Computed values

Within TM, PtSSe in R-3m is found to have a theoretical bandgap of 0.2 eV. Within WC, AgScS2O8 in C2/m is found to have a theoretical bandgap of 3.2 eV. Within DFT-HSE06, monoclinic Co2O6Sr3 in C2, monoclinic is found to have a theoretical bandgap of 0.0 eV. Within DFT-HSE06, hexagonal O19Ta6Te2 in P6_3/m, hexagonal is found to have a theoretical bandgap of 4.4 eV. Within DFT-HSE06, tetragonal ordered Sn0.75Ge0.25Te in P4/mmm, tetragonal is found to have a theoretical bandgap of 0.0 eV. LuO3V perovskite was studied in r²SCAN+U, where its theoretical bandgap equals 1.0 eV. rhombohedral GaPSZn in R3m, rhombohedral was studied in DD-RSH-CAM, where its theoretical bandgap equals 3.1 eV. KCrAlH6 in P-6m2 was studied in DFT-HSE06, where its theoretical bandgap equals 1.3 eV. hexagonal Te2Zr in P6_3mc, hexagonal was studied in SCAN+rVV10, where its theoretical bandgap equals 0.0 eV. InGaSTe in Ima2 (at 3 GPa) was studied in DFT-HSE06, where its theoretical bandgap equals 0.5 eV. orthorhombic AgS2Y in Pnma, orthorhombic was studied in DFT-HSE06, where its theoretical bandgap equals 3.2 eV. monoclinic PS3Zn in C2/m, monoclinic was studied in HSE06+D3(BJ), where its theoretical bandgap equals 3.3 eV. In experiments on PS3Zn (C2/m), the optical gap is 3.3 eV (taking the gap as direct, at room temperature, from a Tauc plot of absorption, on a single crystal).